As measured, unstrained BAs (F-43m) has a band gap of 1.8 eV (approximate value). Calculations on cubic boron arsenide [F4̄3m, #216] (biaxially strained by +2.4% in the (001) plane, cell otherwise fixed) with GW (G0W0 from PBE) yield a calculated band gap of 1.47 eV.
Experimentally, PbTe (Fm-3m) has a band gap of 0.31 eV (cubic, 298 K). Calculations on rock-salt lead(II) telluride [Fm3̄m, #225] with HSE06 yield a calculated band gap of 1.15 eV.
With r2SCAN, we obtain for a sheet of BiSbSe3 (+2% biaxial strain in its plane) a calculated band gap of 0.72 eV.
Calculations on TiSnS4 [I-4] (on the lattice of ZrSnS4) with HSE03 yield a calculated band gap of 1.75 eV.
With GW (G0W0 from PBE), we obtain for GeSi₃ [P3m1, #156] a calculated band gap of 0.85 eV.
With HSE06, we obtain for LiAl(CN₂)₂ [C2/m, #12] a calculated band gap of 4.75 eV.
Calculations on actinium(III) oxide [P3̄m1, #164] with PBE yield a calculated band gap of 3.50 eV.
With r2SCAN+U+rVV10, we obtain for FeWCl₆ [C2/c, #15] a calculated band gap of 1.49 eV.
When Si0.5Ge0.5 (alloy, amorphous) is measured, the optical gap is 1.43 eV (film, hydrogenated a-Si,Ge:H, about 50 at.% Ge, magnetron sputtered, Tauc plot). Calculations on 2H-SiGe (under biaxial strain of +2.4% in the (0001) plane) with PBEsol yield a calculated band gap of 0.00 eV.
Calculations on CsCu₃TiS₄ [P2₁/m, #11] with HSE06 yield a calculated band gap of 2.52 eV.
With r2SCAN+rVV10, we obtain for Cs2TiS3 [Cmcm] a calculated band gap of 1.53 eV.
In the lab, unstrained AlN (wurtzite, P63mc) shows a band gap of 6.2 eV (298 K). Calculations on 2H-aluminum nitride (+3% strain applied along the [112̄0] axis) with HSE06 yield a calculated band gap of 5.31 eV.
Calculations on B₂CN₂ [P3m1, #156] with r2SCAN+rVV10 yield a calculated band gap of 0.09 eV.
With HSE06, we obtain for Ba₂CuO₂Br [R3̄m, #166] a calculated band gap of 3.82 eV.
In experiments on ZrAl2 (P63/mmc), the band gap is 0 eV (a metal, no gap). Calculations on ZrAl2 [Fd-3m] with PBE yield a calculated band gap of 0.00 eV.
When CuAl (body-centered orthorhombic) is measured, the band gap is 0 eV (metallic, no gap). With WC, we obtain for CuAl [P2/m] a calculated band gap of 0.00 eV.
Calculations on VReS₄ [P3̄m1, #164] (under biaxial strain of +1.5% in the (0001) plane) with LDA yield a calculated band gap of 0.00 eV.
Experiment gives unstrained AuZn (CsCl type, Pm-3m) a band gap of 0 eV (a metal, no gap). Calculations on B2 AuZn (ε = +1% along [111], all other strain components zero) with PBEsol yield a calculated band gap of 0.00 eV.
With r2SCAN+rVV10, we obtain for GaSnO(BO3) [Pbcn] a calculated band gap of 1.76 eV.
Calculations on Hf₃TiN₄ [Pm3̄m, #221] with LDA yield a calculated band gap of 0.00 eV.
With HSE06, we obtain for Rb₂BaBeI₆ [Cmc2₁, #36] a calculated band gap of 4.71 eV.
Calculations on RbKHgS₂ [P4/nmm, #129] with HSE06 yield a calculated band gap of 3.04 eV.
As measured, unstrained ZnS (2H, P63mc) has a band gap of 3.91 eV (2 K, gap at Gamma). With HSE03, we obtain for wurtzite zinc sulphide [P6₃mc, #186] (under biaxial strain of -0.8% in the (0001) plane) a calculated band gap of 3.33 eV.
With HSE06@PBE, we obtain for CsRb₃F₄ [Pm3̄m, #221] a calculated band gap of 7.24 eV.
With r2SCAN, we obtain for phosphorus oxynitride [P3₂, #145] a calculated band gap of 6.19 eV.
With PBE, we obtain for Zr₂TaWN₂ [P4mm, #99] a calculated band gap of 0.00 eV.
In the lab, AlSb (F-43m) at ambient pressure shows a band gap of 1.6 eV (300 K). Calculations on AlSb [F-43m] (at 1 GPa) with PBE0 yield a calculated band gap of 2.51 eV.
Experiment gives In0.5Al0.5P (zincblende random alloy, F-43m) a smallest direct gap of 2.6 eV (film, low-temperature optical absorption). Calculations on InAlP₂ [P4̄m2, #115] (under biaxial strain of +2.4% in the (100) plane) with PBEsol yield a calculated band gap of 1.24 eV.
In the lab, PbO2 (β, P42/mnm) shows an optical gap of 1.7 eV. Calculations on PbO2 [P-3m1] (no spin) with r2SCAN yield a calculated band gap of 0.80 eV.
Calculations on NdSbO4 [P21/c] with r2SCAN (remark: 4f levels left out) yield a calculated band gap of 3.13 eV.
Calculations on Pb₇Th₃Si₆O₂₅ [P3, #143] with HSE06 yield a calculated band gap of 3.88 eV.
In the lab, AlF3 (R-3c) shows a band gap of 11.0 eV (approximate value). Calculations on alpha-AlF3 [R-3c] with HSE06 yield a calculated band gap of 10.21 eV.